Computed values

BaPtGa(100) (space group P4/nmm, No. 129) (6.9 Å film) was studied in PBEsol, where its density of electronic states g(E) within roughly 0.2 eV on either side of the Fermi level equals 0.628 states/eV per atom. Within r2SCAN+rVV10 with HSE06 band edges, beryllium substituting for boron (Be_B) in SnB₂O₃F₂ (space group P31m, No. 157) (in the growth that favours it most) (remark: further charges may be stable) is found to have an E_f(q = 0, E_F = E_VBM) of 1.36 eV and an E_f(q = -1, E_F = E_VBM) of 2.76 eV. Within r2SCAN, Sc₂MnFeSi₂C (space group Cm, No. 8) is found to have a bulk elastic modulus of 124 GPa. Rb3Pu2Br8 (space group C2/m) was studied in r2SCAN+U, where its modulus of the Pu atomic spin moment with SO coupling equals 5.04 Bohr magnetons and its net μ_spin (SOC) equals 10.73 μB per formula unit. The (100) surface of La5V2O12 (space group C2) (ending in 2 La over 4 O, from the bulk band edges) was studied in HSE06, where its surface electron affinity (EA) equals 0.63 eV. NaCoTiSe₃ (space group P2₁/m, No. 11) was studied in r2SCAN, where its first-neighbor distance r(Co–Se) equals 2.36 Å, its first-neighbor distance r(Ti–Se) equals 2.53 Å and its first-neighbor distance r(Na–Se) equals 2.94 Å. CaYPd₅As₂ (space group P4/mmm, No. 123) was studied in r2SCAN, where its interband ε_2 at 3 eV equals 10 and its interband ε_2 at 5 eV equals 5.7. Within r2SCAN+U, KSrNpCl₆ (space group P3̄1c, No. 163) is found to have a VBM-referenced center of mass of the occupied Cl 3p partial DOS of -3.00 eV. Within HSE06, NaGaO₂ (space group R3̄m, No. 166) (+3% biaxial strain in the (0001) plane, other dimensions held) is found to have a lowest q = 0 optical phonon frequency ν_opt (minus sign if imaginary) of 153.0 cm⁻¹. Within r2SCAN, Y₅C (space group R3̄m, No. 166) is found to have a formation energy from the elements of -0.18 eV atom⁻¹. the interface between Pb (001) and TiSi₂ (111) (C54 structure) was studied in r2SCAN+rVV10, where its work of interfacial separation per unit area equals 0.92 J/m², its adhesion work (no more than twice the surface energy of the metal) equals 0.92 J/m², its contact angle equals 14 ° and its interface distance d_int equals 2.18 Å. C5H13ClN2O2 (space group P21) was studied in r2SCAN+rVV10, where its energy above the hull (EAH) equals 81 meV per atom, its E_coh equals 4.19 eV atom⁻¹ and its density ρ equals 1.46 g/cc. Within r2SCAN+SOC, Pd₂AsTe(112̄0) (space group P6̄m2, No. 187) (4.0 Å film) is found to have a surface energy γ of 0.39 J/m². Within r2SCAN with HSE06 band edges, phosphorus substituting for sulfur (P_S) in 10H-ZnS (site 2b at 1/3 2/3 0.88) is found to have an unpaired-spin count for q = +1 of 0.00, an unpaired-spin count for q = 0 of 1 and an unpaired-spin count for q = -1 of 0.00. SrAg₃F₆ (space group Cmmm, No. 65) was studied in r2SCAN, where its formation energy from the elements equals -2.09 eV atom⁻¹. Within r2SCAN+U, Ca₃Mn₂O₆ (space group I4/mmm, No. 139) is found to have a formation energy from the elements of -2.71 eV atom⁻¹. Within PET-OMAD-S (machine-learned potential), ZrPt₂Cu (space group I4/mmm, No. 139) (remark: without LO-TO splitting) is found to have a highest-frequency Γ mode without LO–TO splitting of 209 cm⁻¹. Within HSE06, NaFe(SO₄)F·2H₂O (space group P2₁/m, No. 11) is found to have a maximum magnitude of the atomic-sphere moment μ(Fe) of 3.44 Bohr magnetons. Na₄ScIn₃S₈ (space group R3̄m, No. 166) was studied in r2SCAN, where its Sc 3d orbital occupancy per atom equals 1.5, its In 5s orbital occupancy per atom equals 0.9, its VBM-referenced center of mass of the occupied In 5s partial DOS equals -5.54 eV, its In 5p orbital occupancy per atom equals 1.6, its S 3p orbital occupancy per atom equals 4.9 and its VBM-referenced center of mass of the occupied S 3p partial DOS equals -1.60 eV. LaY₃N₄ (space group P2/c, No. 13) was studied in r2SCAN, where its ⟨V_Bader⟩(La) equals 18.6 Å³, its ⟨V_Bader⟩(Y) equals 13.4 Å³ and its ⟨V_Bader⟩(N) equals 16.6 Å³. Within r2SCAN with HSE06 band edges, iron substituting for lanthanum (Fe_La) in La₂Si₂O₇ (space group P1, No. 1) (site 1a at 0.06 0.53 0.48) (remark: further charges may be stable) is found to have a zero-phonon line for electron capture in charge state 0 of 3.40 eV, a lattice relaxation energy for electron capture by the 0 charge state of 1.22 eV, a ⟨ħω⟩ (e⁻ capture, initial q = 0) of 71 meV, a Huang–Rhys factor (lower bound) for electron capture in the 0 charge state of 17.3, a classical barrier for electron capture by multiphonon emission at a center of charge 0 of 0.97 eV and an emission peak energy for radiative electron capture in charge state 0 of 2.18 eV. Within OFR2, NbSeS (space group P3̄m1, No. 164) (4 + 4 superlattice) is found to have a density of electronic states g(E) within roughly 0.4 eV on either side of the Fermi level of 0.550 states/eV per atom. Within PBEsol, wurtzite LiBr (space group P6₃mc, No. 186) is found to have an average volume per atom of 24.5 Å^3/atom. Experiment gives LiBr (Fm-3m) a volume of 20.81 Å³/atom (diffraction). I-42d CuInSe2(103) on I-42d CuAlSe2(103), fit 2 was studied in r2SCAN+rVV10 with dielectric-dependent hybrid r2SCAN band edges (remark: not checked against measurements), where its valence band step from the substrate to the film equals 0.31 eV and its conduction band step from the substrate to the film equals -1.48 eV. Within r2SCAN, Ir3Al5 (space group P2/m) is found to have a density of electronic states g(E) within roughly 0.2 eV on either side of the Fermi level of 0.259 states/eV per atom. delafossite CuGaO₂ (space group R3̄m, No. 166) was studied in r2SCAN, where its temperature coefficient of the valence band edge at 300 K (fixed lattice) equals 0.01 meV/K, its ZPR_v at fixed lattice constants equals 104 meV and its phonon-induced shift of the valence band top at T = 300 K in a fixed cell equals 102 meV. LaYIr (space group C2/m) was studied in r2SCAN, where its wavelength of the dip in R(λ) equals 540 nm and its R at the reflectance dip equals 39 %. Within r2SCAN, Na₂Cu₂S₃ (space group C2/m, No. 12) is found to have a plasma frequency of 1.93 eV, a Fermi velocity v_F (rms) of 2.08 ×10⁵ m/s, an interconnect figure of merit ρλ of 29.2 ×10⁻¹⁶ Ω m², a smallest intraband plasma frequency of 1.11 eV, a largest principal value of ω_p of 2.81 eV and a resistivity–mean free path product along the best axis of 14.2 ×10⁻¹⁶ Ω m². Within r2SCAN+rVV10, Ag₆TaNbTe₈ (space group P4̄m2, No. 115) is found to have a hole effective mass in the ab plane of 0.59 m_0 and a hole effective mass along the c axis of 0.57 m_0. Within r2SCAN, NbVFe₂ (space group P4/mmm, No. 123) is found to have a magnitude of e²qQ/h at the V site of 0.078 MHz, a position of the highest-frequency peak in the vanadium NQR spectrum of 0.017 MHz, an electric field gradient V_zz at Fe of -0.64 ×10²¹ V/m² and a Fe quadrupolar asymmetry parameter η_Q of 0.00. Within HSE06, Sr₃Cu₂Zn₂Sb₄ (space group P3̄m1, No. 164) is found to have a calculated band gap of 0.00 eV. Sc₂TaCo₃ (space group Cmmm, No. 65) was studied in r2SCAN, where its elastic constant C11 equals 247 GPa, its elastic constant C12 equals 87.6 GPa, its elastic constant C13 equals 77.4 GPa, its elastic constant C22 equals 238 GPa, its elastic constant C23 equals 78.4 GPa and its elastic constant C33 equals 256 GPa.